Simulation summary

Crystal, Symmetry, System, Functional, Volume [Å³/atom], experimental value
monoclinic Rb2N2Cl, "C2/m, no. 12", -, r2SCAN+rVV10, 26.9, -
orthorhombic ordered Mg0.5Cd0.5O, "Pmc2_1, no. 26", -, hybrid DFT (HSE06), 13.9, -
rhombohedral BeCd6S3Te4, "R3m, no. 160", -, DFT (r2SCAN), 29.1, -
monoclinic magnesium gallium arsenide MgGaAs, "C2, no. 5", -, DFT (r2SCAN), 22.4, -
orthorhombic Y-Rh-Sn compound YRh2Sn4, "Pnma, no. 62", -, DFT (r2SCAN), 20.9, -
HgSn3TeSe3, Amm2, -, DFT (PBEsol), 26.6, -
Ba2Cu2Cd2S5, C2/m, -, DFT (r2SCAN), 23.1, -
monoclinic Fe3Li4TeO12, "P2, no. 3", -, r2SCAN+U, 9.6, -
orthorhombic Cs2PtC4N4, "Imma, no. 74", -, DFT (r2SCAN), 23.9, -
orthorhombic scandium titanium nitride ScTi2N3, "Immm, no. 71", -, DFT (r2SCAN), 10.0, -
cubic perovskite MgCsF3, -, starting from the P4/mbm structure, DFT (LDA), 13.8, -
GaTiN2, Pnma, -, DFT (r2SCAN), 11.2, -
tetragonal Y-Al compound YAl6, "P4/nbm, no. 125", -, DFT (r2SCAN), 19.3, -
monoclinic Pd11GdCa3NaO16, "Cm, no. 8", -, DFT (r2SCAN), 12.1, -
rhombohedral thallium indium iodide TlIn4I5, "R-3m, no. 166", -, r2SCAN+rVV10, 41.0, -
ZrIr3B4, P63/m, -, DFT (r2SCAN), 11.0, -
rhombohedral lithium dysprosium thulium sulfide Li4Dy3TmS8, "R-3m, no. 166", -, DFT (r2SCAN), 20.2, -
cubic Zr-Rh compound ZrRh31, "Pm-3m, no. 221", non-spin-polarized, DFT (r2SCAN), 13.9, -
In3TeI7, P3m1, -, r2SCAN+rVV10, 37.5, -
monoclinic C10H16O2, "P2_1, no. 4", -, r2SCAN+rVV10, 7.7, -
tetragonal barium tin germanide Ba5SnGe2, "I4/mcm, no. 140", -, DFT (r2SCAN), 40.2, -
orthorhombic barium gallium oxide Ba4Ga6O13, "Iba2, no. 45", -, hybrid DFT (HSE06), 15.8, -
hexagonal barium gold silicide BaAuSi, "P6_3/mmc, no. 194", -, PET-OMat-S (machine-learned potential), 27.6, -
Ga2HfTaN5, Pna21, -, DFT (r2SCAN), 11.5, -
monoclinic titanium vanadium sulfide TiVS4, "P2/m, no. 10", -, r2SCAN+D3(BJ), 18.1, -
cubic platinum silicide Pt2Si, "Fm-3m, no. 225", -, DFT (PBEsol), 15.2, Pt2Si (I4/mmm): volume = 15.49 Å³/atom (diffraction)
triclinic ordered PbAs0.25P0.75, "P-1, no. 2", -, r2SCAN+rVV10, 29.3, -
monoclinic MnY2O2Se2, "C2/m, no. 12", -, DFT (r2SCAN), 18.0, -
orthorhombic Zr-V-Cu compound ZrVCu, "Imma, no. 74", -, PET-OMat-S (machine-learned potential), 16.0, -
tetragonal Sc-Ru-Mg compound Sc2RuMg, "P4/mmm, no. 123", under 1.5 GPa pressure, SCAN, 19.6, -
sphalerite-type CdSe, -, -, r2SCAN+rVV10, 28.4, CdSe (P63mc): volume = 28.05 Å³/atom (diffraction)
SrLaFe3O7, P21, -, hybrid DFT (HSE06), 14.7, -